Computed values

| Compound | Space group | Theory | Result | experiment |
|---|---|---|---|---|
| Sr2Sc2(B2O5)(BO3)2 | P-1 | r²SCAN | root-mean-square displacement of Sr along one axis at 0 K 0.041 Å; root-mean-square displacement of Sc along one axis at 0 K 0.041 Å; root-mean-square displacement of B along one axis at 0 K 0.053 Å; root-mean-square displacement of O along one axis at 0 K 0.062 Å | - |
| BeCuScP2 | P3m1, #156 | r²SCAN | zz component of the Sc electric-field-gradient tensor in its principal axis system 0.08 ×10²¹ V/m²; EFG asymmetry (Sc) 0.00; magnitude of the Sc quadrupole coupling constant 0.428 MHz; frequency of the uppermost Sc NQR line 0.092 MHz; zz component of the Cu electric-field-gradient tensor in its principal axis system 1.30 ×10²¹ V/m²; EFG asymmetry (Cu) 0.00 | - |
| CuCa3Ge2 | Pnma, #62 | r²SCAN | zz component of the Cu electric-field-gradient tensor in its principal axis system 7.66 ×10²¹ V/m²; EFG asymmetry (Cu) 0.04; magnitude of the Cu quadrupole coupling constant 40.7 MHz; frequency of the uppermost Cu NQR line 20.4 MHz | - |
| MgAs2 | P21/c, #14 | r²SCAN+rVV10 shifted to the HSE06 gap | refractive index (589 nm, 15° from c) 3.07; refractive index at 589 nm in a direction 28° from the a axis 3.19; RI at 589 nm (along b) 3.29 | - |
| IrNiLa2Ge4 | Amm2, #38 | r²SCAN | absorptive part of the interband relative permittivity at 3 eV 11; absorptive part of the interband relative permittivity at 5 eV 9.5 | - |
| MgSO4 | I41/amd, #141 | r²SCAN | atomic volume 10.1 Å^3/atom | MgSO4 (Pnma): volume = 11.35 Å³/atom (293 K, diffraction) |
| Cr4Cu2CaBa4F28 | C2, #5 | r²SCAN+U | E_above_hull 20 meV atom⁻¹; density 4.50 g/cm^3 | - |
| ZnGeSe | P3m1, #156 | PBEsol | wavenumber of the lowest-lying optical phonon at the Brillouin zone centre (negative if imaginary) 53.48 cm-1 | - |